Calculated properties

| compound | symmetry | system | functional | remark | result | measured |
|---|---|---|---|---|---|---|
| In2MoSbO8 | Cmmm | at 300 K | r2SCAN+U | - | lattice thermal conductivity (a) 25 W/(m K); lattice thermal conductivity (b) 15 W/(m K); lattice thermal conductivity (c) 32 W/(m K) | - |
| tetracalcium diphosphate monoxide | P21 | - | DFT (r2SCAN) | - | energy above hull 0.0 meV/atom; cohesive energy 5.86 eV/atom; density 3.09 g/cm³ | density 3.05 g/cm³ (monoclinic) |
| Mo4AlSnC2 | P-6m2 | - | PET-OMAD-S (machine-learned potential) | - | lowest optical phonon at the zone centre (negative if imaginary) 58.58 cm⁻¹ | - |
| Fm-3m RaF2(111) on Fd-3m Si(111) | - | - | r2SCAN+rVV10 with HSE06 band edges | - | valence offset (film less substrate) -2.94 eV; conduction offset (film less substrate) 3.75 eV | - |
| NaPt2Ga2 | P4/mbm | - | DFT (r2SCAN) | - | field gradient Vzz (Na) 1.97 ×10²¹ V/m²; field gradient's asymmetry (Na) 0.00; quadrupole coupling size (Na) 4.96 MHz; highest NQR line (Na) 2.48 MHz; field gradient Vzz (Ga) -3.74 ×10²¹ V/m²; field gradient's asymmetry (Ga) 0.04 | - |
| La3MgN | Pmmm | - | r2SCAN+rVV10 | - | unscreened plasma energy of free electrons 3.73 eV; least unscreened plasma energy over polarisations 3.31 eV; lowest plasmon 11.21 eV; plasmonic quality −ε1/ε2 at 633 nm 0.54; sunlight absorbed by an opaque piece 40 %; daylight through a 10 nm film 38 % | - |
| Fe5Pd | Cmmm | - | DFT (r2SCAN) | - | states at the Fermi level per eV per atom of its element (Fe 3d) 0.50; states at the Fermi level per eV per atom of its element (Pd 4d) 0.26 | - |
| GaS monolayer on a Bi (0001) electrode | - | - | r2SCAN+rVV10 | - | unrelaxed work of separation 0.218 J/m²; spacing 3.46 Å; work function of the contact 4.03 eV; change of vacuum level on adding the sheet -0.0608 eV | - |
| ordered Mg0.25Zn0.75O | Pmn21 | - | DFT (r2SCAN) | - | band gap at 300 K in r2SCAN 1.58 eV | Mg0.25Zn0.75O (alloy, wurtzite, P63mc): band gap 3.8 eV (film, 300 K, optical absorption) |
| Ca2HfO4 | Pbam | Li substitutional on Ca | r2SCAN with HSE06 band edges | - | transition level above valence band (0/-1) 0.97 eV; transition level below conduction band (0/-1) 4.50 eV | - |
| MgPbS2 | C2/m | - | DFT-PBEsol | without LO-TO splitting | top optical phonon 267 cm-1 | - |
| Y6As2Sb3Bi | C2/m | ε_biax = -0.5% in the (001) plane | DFT (r2SCAN) | - | lattice constant a 18.70 Å; lattice constant b 4.286 Å; lattice constant c 8.673 Å; density 6.167 g/cm³; mean distance to the nearest neighbour 2.976 Å; shortest distance from As to its first shell of neighbours 2.925 Å | - |
| α-Al2O3 | R-3c | Cl on O's site next to N on O's site | DFT (r2SCAN) | - | transition level above valence band (+2/+1) 0.18 eV; transition level above valence band (+1/0) 1.91 eV | - |
| NbCoB | P-62m | - | DFT (r2SCAN) | - | shear modulus 165 GPa; Young's modulus 410 GPa; Poisson ratio 0.24; density 8.19 g/cm³; hydrostatic bulk modulus 264 GPa; universal anisotropy index 0.27 | - |
| Ni2RhS4 | Imma | - | DFT (r2SCAN) | - | field gradient Vzz (Rh) -4.36 ×10²¹ V/m²; field gradient's asymmetry (Rh) 0.07 | - |
| Ba2Fe2As4O11 | I4/mcm | - | r2SCAN+U | - | electron mass (in the ab plane) 19 m_e | - |
| RuTlF6 | R-3m | (11-20) slab, film thickness 7.7 Å | DFT (r2SCAN) | - | largest spin moment on one atom 1.808 μB | - |
| ordered Na0.5Li0.5CdAlF6 | P312 | - | a hybrid's calculation of manganese's light (HSE06 ΔSCF on r2SCAN+U's structure, scaled to measurement) | - | energy of Mn²⁺'s emission 2.41 eV | - |
| NaTlSSe | I212121 | - | DFT-PBEsol | - | highest zone-centre vibration of the computed cell 273.7 cm⁻¹ | - |
| a-NiW | - | - | DFT (r2SCAN) | a learned potential made the glass; this method failed its lab check | total thermal conductivity at 300 K 5.94 W/(m K); electronic thermal conductivity at 300 K 5.36 W/(m K); vibrational thermal conductivity at 300 K 0.57 W/(m K) | - |
| NaPbMoF6 | P-31c | - | r2SCAN+U | - | effective density of valence states at 300 K 1.3e+20 per cm³; distance to the next valence band of its spin 0.05 eV; distance to the valence top of the other spin 1.76 eV | - |
| YTiSbO6 | P312 | - | DFT (r2SCAN) | - | isochoric specific heat at 298 K 0.471 J/(g K) | - |
| Cu3Ga3Te4Se2 | C2 | antisite Se on the Te sublattice, Wyckoff 4c, x = 0.08, y = 0.75, z = 0.09, in the chemical potential limit that most favors the defect | r2SCAN+rVV10 with HSE06 band edges | - | formation energy with Fermi level in mid gap -0.01 eV | - |
| Co2NbSe3 | P21/m | - | r2SCAN+rVV10 | - | mean Bader charge (Co) 0.29 e; mean Bader charge (Nb) 1.47 e; mean Bader charge (Se) -0.68 e | - |
| HoRh2B2C | I4/mmm | - | DFT (r2SCAN) | - | states at the Fermi level 0.33 per eV per atom | - |
| neodymium aluminum borate | R32 | - | DFT (r2SCAN) | - | rms displacement along one axis at 298 K (Nd) 0.071 Å; rms displacement along one axis at 298 K (Al) 0.060 Å; rms displacement along one axis at 298 K (B) 0.064 Å; rms displacement along one axis at 298 K (O) 0.073 Å | - |
| Zn3Ti2O7 | Cmc21 | - | DFT (r2SCAN) | - | field gradient Vzz (Ti) 2.45 ×10²¹ V/m²; field gradient's asymmetry (Ti) 0.39; quadrupole coupling size (Ti) 14.6 MHz; highest NQR line (Ti) 3.09 MHz | - |
| NaF (100) (Fm-3m)/HfS2 (0001) (P-3m1) heterojunction | - | - | r2SCAN+rVV10 with HSE06 band edges | - | valence offset (film less substrate) -1.97 eV; conduction offset (film less substrate) 5.02 eV | - |
| MoB/β-Ga2O3 (010) stack | - | - | DFT (r2SCAN) | - | interface energy 2.52 J/m² | - |
| HfSnPtS6 | P3m1 | - | rVV10 | - | hole mass (harmonic mean over directions) 1.324 m_e; shear modulus (Hill average) 25.70 GPa; Young's modulus (Hill average) 64.23 GPa; elastic constant C11 144.8 GPa; elastic constant C12 37.03 GPa | - |
| La3Co2 | R-3c | - | DFT (r2SCAN) | - | quadrupole coupling size (Co) 38.6 MHz; highest NQR line (Co) 8.27 MHz | - |
| HfPdAu6 | C2/m | - | DFT (r2SCAN) | - | field gradient Vzz (Hf) 6.80 ×10²¹ V/m²; field gradient's asymmetry (Hf) 0.46; quadrupole coupling size (Hf) 554 MHz; highest NQR line (Hf) 116 MHz; field gradient Vzz (Pd) -1.74 ×10²¹ V/m² | - |